DFT-r2SCAN predicts that the Ni-Zn-Al compound Ni₃Zn₂Al (P4/mmm, no. 123) has an energy above the ground-state hull of 3 meV per atom, an energy of cohesion of 3.81 eV per atom, a D(EF) of 0.46 per eV per atom, a bare electronic specific heat coefficient γ of 6.48 mJ/(mol K²) and a density of 7.94 g/cc.
DFT-r2SCAN gives the La-Au-Zn compound La₃Au₂Zn (Cmmm, no. 65) an energy above the ground-state hull of 39 meV per atom, an energy of cohesion of 4.02 eV per atom, a D(EF) of 0.70 per eV per atom, a bare electronic specific heat coefficient γ of 9.96 mJ/(mol K²), a density of 9.05 g/cc and a formation energy E_f calculated with spin–orbit coupling (SOC) of -0.686 eV per atom.
DFT-r2SCAN predicts that the magnesium gallium germanide Mg₄GaGe₃ (Pmm2, no. 25) has an energy above the ground-state hull of 122 meV per atom, an energy of cohesion of 2.81 eV per atom, a D(EF) of 0.29 per eV per atom, a bare electronic specific heat coefficient γ of 5.44 mJ/(mol K²) and a density of 4.05 g/cc.
DFT-r2SCAN gives the Sc-Zr-Fe compound Sc₂ZrFe (Imm2, no. 44) an energy above the ground-state hull of 123 meV per atom, an energy of cohesion of 4.56 eV per atom, a D(EF) of 0.96 per eV per atom, a bare electronic specific heat coefficient γ of 9.08 mJ/(mol K²) and a density of 4.93 g/cc.
DFT-r2SCAN predicts that the Nb-W-Mo compound NbW₂Mo₅ (I4/mmm, no. 139) has an energy above the ground-state hull of 4 meV per atom, an energy of cohesion of 6.37 eV per atom, a D(EF) of 0.48 per eV per atom, a bare electronic specific heat coefficient γ of 9.04 mJ/(mol K²), a density of 12.23 g/cc and a formation energy E_f calculated with spin–orbit coupling (SOC) of -0.048 eV per atom.
DFT-r2SCAN predicts that the Ti-Mn-Fe compound Ti₅Mn₄Fe (P4/mmm, no. 123) has an energy above the ground-state hull of 4 meV per atom, an energy of cohesion of 4.24 eV per atom, a D(EF) of 0.80 per eV per atom, a bare electronic specific heat coefficient γ of 18.7 mJ/(mol K²) and a density of 6.24 g/cc.
DFT-r2SCAN gives the V-W-Mo compound V₆WMo₅ (Immm, no. 71) an energy above the ground-state hull of 2 meV per atom, an energy of cohesion of 5.47 eV per atom, a D(EF) of 0.66 per eV per atom, a bare electronic specific heat coefficient γ of 18.6 mJ/(mol K²), a density of 9.37 g/cc and a formation energy E_f calculated with spin–orbit coupling (SOC) of -0.119 eV per atom.
DFT-r2SCAN gives Hf3Ni2CuZn3 (P-62m) an energy above the ground-state hull of 0.0 meV per atom, an energy of cohesion of 4.49 eV per atom, a D(EF) of 0.63 per eV per atom, a bare electronic specific heat coefficient γ of 13.50 mJ/(mol K²), a density of 11.08 g/cc and a formation energy E_f calculated with spin–orbit coupling (SOC) of -0.411 eV per atom.
DFT-r2SCAN predicts that the Au-In-Al compound Au₁₄InAl (Amm2, no. 38) has an energy above the ground-state hull of 31 meV per atom, an energy of cohesion of 3.44 eV per atom, a D(EF) of 0.29 per eV per atom, a bare electronic specific heat coefficient γ of 10.9 mJ/(mol K²), a density of 17.06 g/cc and a formation energy E_f calculated with spin–orbit coupling (SOC) of -0.073 eV per atom.
DFT-r2SCAN gives the Sc-Pt-Zn compound Sc₃Pt₂Zn (P-3m1, no. 164) an energy above the ground-state hull of 8 meV per atom, an energy of cohesion of 5.19 eV per atom, a D(EF) of 0.55 per eV per atom, a bare electronic specific heat coefficient γ of 7.80 mJ/(mol K²), a density of 9.14 g/cc and a formation energy E_f calculated with spin–orbit coupling (SOC) of -1.022 eV per atom.
DFT-r2SCAN predicts that Sr2AuUS5 (Cmc21) has an energy above the ground-state hull of 54 meV per atom, an energy of cohesion of 4.72 eV per atom, a D(EF) of 0.33 per eV per atom, a bare electronic specific heat coefficient γ of 7.02 mJ/(mol K²), a density of 5.87 g/cc and a formation energy E_f calculated with spin–orbit coupling (SOC) of -1.704 eV per atom.
DFT-r2SCAN gives the Sc-Cu-Zn compound Sc₃Cu₄Zn₂ (C2/m, no. 12) an energy above the ground-state hull of 61 meV per atom, an energy of cohesion of 3.65 eV per atom, a D(EF) of 0.63 per eV per atom, a bare electronic specific heat coefficient γ of 13.50 mJ/(mol K²) and a density of 5.95 g/cc.
DFT-r2SCAN predicts that the calcium nickel copper arsenide Ca₂NiCuAs₂ (P-6m2, no. 187) has an energy above the ground-state hull of 5 meV per atom, an energy of cohesion of 4.00 eV per atom, a D(EF) of 0.38 per eV per atom, a bare electronic specific heat coefficient γ of 5.40 mJ/(mol K²) and a density of 4.97 g/cc.
DFT-r2SCAN predicts that the Ba-Ir-Pt-Al compound Ba₂IrPtAl₄ (Amm2, no. 38) has an energy above the ground-state hull of 0.0 meV per atom, an energy of cohesion of 4.68 eV per atom, a D(EF) of 0.57 per eV per atom, a bare electronic specific heat coefficient γ of 10.80 mJ/(mol K²), a density of 6.58 g/cc and a formation energy E_f calculated with spin–orbit coupling (SOC) of -0.766 eV per atom.
DFT-r2SCAN gives Ni10Ga3Al3 (Pm) an energy above the ground-state hull of 1 meV per atom, an energy of cohesion of 4.58 eV per atom, a D(EF) of 0.47 per eV per atom, a bare electronic specific heat coefficient γ of 17.8 mJ/(mol K²) and a density of 7.98 g/cc.
r2SCAN+rVV10 gives CdHgTeS (R3m, no. 160) an energy above the ground-state hull of 85 meV per atom, an energy of cohesion of 2.30 eV per atom, a D(EF) of 0.006 per eV per atom, a bare electronic specific heat coefficient γ of 0.056 mJ/(mol K²), a density of 6.60 g/cc and a formation energy E_f calculated with spin–orbit coupling (SOC) of -0.398 eV per atom.
DFT-r2SCAN gives NpAuGa (P63/mmc) an energy above the ground-state hull of 25 meV per atom, an energy of cohesion of 4.15 eV per atom, a D(EF) of 0.72 per eV per atom, a bare electronic specific heat coefficient γ of 5.13 mJ/(mol K²), a density of 12.79 g/cc and a formation energy E_f calculated with spin–orbit coupling (SOC) of -0.590 eV per atom.
DFT-r2SCAN predicts that Sc₄Sb₃P (Cmmm, no. 65) has an energy above the ground-state hull of 48 meV per atom, an energy of cohesion of 4.61 eV per atom, a D(EF) of 0.15 per eV per atom, a bare electronic specific heat coefficient γ of 2.88 mJ/(mol K²), a density of 5.04 g/cc and a formation energy E_f calculated with spin–orbit coupling (SOC) of -1.217 eV per atom.
DFT-r2SCAN gives the Y-Ru-Sn compound YRuSn₂ (Cmcm, no. 63) an energy above the ground-state hull of 0.0 meV per atom, an energy of cohesion of 4.79 eV per atom, a D(EF) of 0.38 per eV per atom, a bare electronic specific heat coefficient γ of 3.56 mJ/(mol K²), a density of 8.20 g/cc and a formation energy E_f calculated with spin–orbit coupling (SOC) of -0.559 eV per atom.
DFT-r2SCAN gives TaV5S2 (Immm) an energy above the ground-state hull of 146 meV per atom, an energy of cohesion of 5.22 eV per atom, a D(EF) of 0.72 per eV per atom, a bare electronic specific heat coefficient γ of 13.52 mJ/(mol K²), a density of 7.51 g/cc and a formation energy E_f calculated with spin–orbit coupling (SOC) of -0.567 eV per atom.
DFT-r2SCAN gives the gallium titanium sulfide GaTi₂S₄ (Fd-3m, no. 227) an energy above the ground-state hull of 54 meV per atom, an energy of cohesion of 4.77 eV per atom, a D(EF) of 0.14 per eV per atom, a bare electronic specific heat coefficient γ of 2.38 mJ/(mol K²) and a density of 3.70 g/cc.
r2SCAN+rVV10 predicts that Ba₃Ge₂Sb₂ (Immm, no. 71) has an energy above the ground-state hull of 137 meV per atom, an energy of cohesion of 3.76 eV per atom, a D(EF) of 0.44 per eV per atom, a bare electronic specific heat coefficient γ of 7.28 mJ/(mol K²), a density of 5.43 g/cc and a formation energy E_f calculated with spin–orbit coupling (SOC) of -0.850 eV per atom.
DFT-r2SCAN predicts that the tungsten rhodium boride W₂RhB₂ (P4/mbm, no. 127) has an energy above the ground-state hull of 83 meV per atom, an energy of cohesion of 7.03 eV per atom, a D(EF) of 0.33 per eV per atom, a bare electronic specific heat coefficient γ of 3.90 mJ/(mol K²), a density of 14.68 g/cc and a formation energy E_f calculated with spin–orbit coupling (SOC) of -0.267 eV per atom.
DFT-r2SCAN gives the Ti-Mo-Au-Al compound TiMoAuAl (Pmmm, no. 47) an energy above the ground-state hull of 37 meV per atom, an energy of cohesion of 4.74 eV per atom, a D(EF) of 0.58 per eV per atom, a bare electronic specific heat coefficient γ of 5.52 mJ/(mol K²), a density of 9.81 g/cc and a formation energy E_f calculated with spin–orbit coupling (SOC) of -0.431 eV per atom.
DFT-r2SCAN gives the Hf-Ti-Nb compound HfTiNb₃ (Cmcm, no. 63) an energy above the ground-state hull of 108 meV per atom, an energy of cohesion of 5.97 eV per atom, a D(EF) of 1.51 per eV per atom, a bare electronic specific heat coefficient γ of 17.80 mJ/(mol K²), a density of 9.00 g/cc and a formation energy E_f calculated with spin–orbit coupling (SOC) of 0.100 eV per atom.
DFT-r2SCAN gives the Hf-Fe compound HfFe₅ (F-43m, no. 216) an energy above the ground-state hull of 0.0 meV per atom, an energy of cohesion of 5.08 eV per atom, a D(EF) of 0.38 per eV per atom, a bare electronic specific heat coefficient γ of 5.40 mJ/(mol K²), a density of 9.50 g/cc and a formation energy E_f calculated with spin–orbit coupling (SOC) of -0.135 eV per atom.
DFT-r2SCAN predicts that the V-Ir-Pd compound V₂IrPd₅ (Amm2, no. 38) has an energy above the ground-state hull of 56 meV per atom, an energy of cohesion of 4.89 eV per atom, a D(EF) of 0.72 per eV per atom, a bare electronic specific heat coefficient γ of 13.68 mJ/(mol K²), a density of 11.96 g/cc and a formation energy E_f calculated with spin–orbit coupling (SOC) of -0.267 eV per atom.
DFT-r2SCAN gives BaMgIn (P4/nmm) an energy above the ground-state hull of 0.0 meV per atom, an energy of cohesion of 2.49 eV per atom, a D(EF) of 0.64 per eV per atom, a bare electronic specific heat coefficient γ of 4.53 mJ/(mol K²) and a density of 4.44 g/cc.
As measured, NbGe2 (CrSi2 type, P6222) has a density of 8.2 g/cm³ (x-ray density). As measured, NbGe2 (P6222) has a Sommerfeld coefficient of 7.35 mJ/(mol K²) (by heat capacity, on a single crystal). DFT-r2SCAN gives the niobium germanide NbGe₂ (I4/mmm, no. 139) an energy above the ground-state hull of 85 meV per atom, an energy of cohesion of 4.97 eV per atom, a D(EF) of 0.29 per eV per atom, a bare electronic specific heat coefficient γ of 2.04 mJ/(mol K²) and a density of 8.11 g/cc.
r2SCAN+U predicts that the sodium tungsten oxide Na₅W₁₄O₄₄ (P-1, no. 2) has an energy above the ground-state hull of 10 meV per atom, a D(EF) of 0.05 per eV per atom, a bare electronic specific heat coefficient γ of 6.9 mJ/(mol K²), a density of 6.63 g/cc and a Fermi-level density of states g(EF) in the presence of SOC of 0.08 per eV per atom.
DFT-r2SCAN gives the Zr-Co-Rh compound Zr₄CoRh (I422, no. 97) an energy above the ground-state hull of 31 meV per atom, an energy of cohesion of 5.86 eV per atom, a D(EF) of 0.90 per eV per atom, a bare electronic specific heat coefficient γ of 12.66 mJ/(mol K²) and a density of 7.56 g/cc.
DFT-r2SCAN predicts that the Hf-Ti-Ni compound HfTiNi₄ (F-43m, no. 216) has an energy above the ground-state hull of 74 meV per atom, an energy of cohesion of 5.35 eV per atom, a D(EF) of 0.83 per eV per atom, a bare electronic specific heat coefficient γ of 11.70 mJ/(mol K²), a density of 9.93 g/cc and a formation energy E_f calculated with spin–orbit coupling (SOC) of -0.406 eV per atom.